Calculated properties

Crystal	Space group	Case	Theory	Remark	Result	expt.
lithium mercury chloride LiHgCl3	Cmc2_1	-	r2SCAN+rVV10	-	average atomic basin volume of lithium from Bader analysis 3.8 Å^3; average atomic basin volume of mercury from Bader analysis 20.9 Å^3; average atomic basin volume of chlorine from Bader analysis 31.0 Å^3	-
C16H8F2N2O2	P21/c	-	hybrid DFT (HSE06)	-	computed bandgap 1.46 eV	C16H8F2N2O2 (P21/c): optical gap = 1.66 eV (film, 20 nm, UV-vis absorption)
rosiaite-type O6Sb2Sr	-	-	DFT (r2SCAN)	-	wavenumber ν̃ of the most intense IR line 517 cm⁻¹; IR intensity of the most intense mode 2193 km/mol; ΣI_IR 5282 km/mol; max. polar LO freq. 693 cm⁻¹	-
CrH3	R-3c	-	hybrid DFT (HSE06)	-	computed direct gap E_g^dir 3.03 eV	-
sinoite (N2OSi2)	-	Mo(Si) defect, in the growth that favours it most	r2SCAN with HSE06 band edges	further charges may be stable	midgap formation energy 3.15 eV	-
BeCd3Te4	I-42m	+1.12% shear strain between [100] and [001]	PET-MAD-S 1.6 (machine-learned potential)	-	energy relative to the unstrained structure 0.250 meV/atom; shear stress 0.247 GPa	-
magnesium tin oxide Mg3Sn2O7	Cmc2_1	(110)-oriented surface, outermost layer O, subsurface Mg and O, from the bulk band edges	hybrid DFT (HSE06)	-	E_vac − E_VBM 7.86 eV	-
AuCoCu2GeRe	Cm	-	DFT (r2SCAN)	-	ρ_calc 12.84 g cm⁻³; decomposition energy ΔE_d (compound minus competing phases) 84 meV/atom; cohesive energy per atom 4.53 eV atom⁻¹; Fermi-level density of states 0.36 per eV per atom	-
La-Y-Pt compound LaYPt2	Amm2	-	DFT (r2SCAN)	-	average atomic basin volume of lanthanum from Bader analysis 20.9 Å^3; average atomic basin volume of yttrium from Bader analysis 15.8 Å^3; average atomic basin volume of platinum from Bader analysis 29.0 Å^3	-
Cl2CoF2K2	C2/m	-	r2SCAN+U	-	EFG V_zz (K) 1.00 ×10²¹ V/m²; quadrupole asymmetry parameter for potassium 0.39; magnitude of C_Q(K) 1.46 MHz; highest pure quadrupole resonance frequency of potassium 0.747 MHz; EFG V_zz (Co) 10.2 ×10²¹ V/m²; quadrupole asymmetry parameter for cobalt 0.42	-
SrNb2O6 (010) (P2_1/c) on CuAlSe2 (110) (I-42d)	-	-	r2SCAN+rVV10	-	interface separation energy 0.715 J/m2; shortest distance across the interface 1.78 Å; potential step due to the interface dipole -1.12 eV	-
Ti2Ni2Sb	P4/mbm	-	DFT (r2SCAN)	-	maximum ρλ over the transport axes 35.4 ×10⁻¹⁶ Ω m²	-
Ni-In-Al compound Ni9InAl2	P4/mmm	-	DFT (r2SCAN)	-	width of the hyperbolic frequency range 0.00 eV; ⟨ε_2^inter⟩ (800–2500 nm) 50	-
La-Zn-Ga compound LaZnGa	Imm2	-	PET-OMat-S (machine-learned potential)	-	mean atomic volume 22.8 Å³ per atom	-
Cu2In2TeS3	C2	electrons	HSE06+SOC	-	S at carrier concentration 1e+18 cm⁻³ and T = 900 K -388 μV/K; S at carrier concentration 1e+19 cm⁻³ and T = 900 K -204 μV/K; S at carrier concentration 1e+20 cm⁻³ and T = 900 K -76 μV/K	-
CuHgCdInS4	I-4	-	r2SCAN+rVV10	-	shear modulus 20 GPa; E 54 GPa	-
La-Rh-Pd-Sn compound La2Rh4PdSn3	P-4m2	-	DFT (r2SCAN)	-	unscreened free-carrier plasma energy ħω_p 2.64 eV; minimum Drude plasma frequency over polarization directions 1.87 eV; lowest plasmon excitation energy 11.64 eV; localized surface plasmon resonance quality factor −ε_1/ε_2 at 633 nm 0.13; solar absorptance of an opaque sample 44 %; light transmittance τ_v of a 10 nm layer 29 %	-
Mn-Sn compound Mn5Sn6	Immm	-	HSE03	not the ground state	computed bandgap 0.00 eV	-
cadmium iron chloride CdFeCl14	P1	-	r2SCAN+rVV10	-	EFG V_zz (Cd) 10.3 ×10²¹ V/m²; quadrupole asymmetry parameter for cadmium 0.99; EFG V_zz (Fe) 4.54 ×10²¹ V/m²; quadrupole asymmetry parameter for iron 0.76	-
F6InSbV	P3	-	r2SCAN+U+rVV10	-	incompressibility 22 GPa	-
silver copper vanadium telluride Ag2CuVTe4	P-42m	-	OFR2	-	mean atomic volume 28.9 Å³ per atom	-
NiMn2O4	Imma	-	r2SCAN+U and HSE06	-	wavenumber ν̃ of the most intense IR line 411 cm⁻¹; IR intensity of the most intense mode 1650 km/mol; ΣI_IR 4488 km/mol; max. polar LO freq. 680 cm⁻¹	-
Y3CuSiS7	P63	-	DFT (r2SCAN)	-	rate of change of the top mode's frequency with pressure 6.6 cm-1/GPa; mode Grüneisen parameter of the highest-frequency phonon 0.85; lowest mode gamma of vibrations at 50 cm-1 or higher 0.48; modulus of volume elasticity 73 GPa	-
strontium lead oxide Sr3PbO4	Amm2	-	N12-SX	-	mean atomic volume 17.6 Å³ per atom	-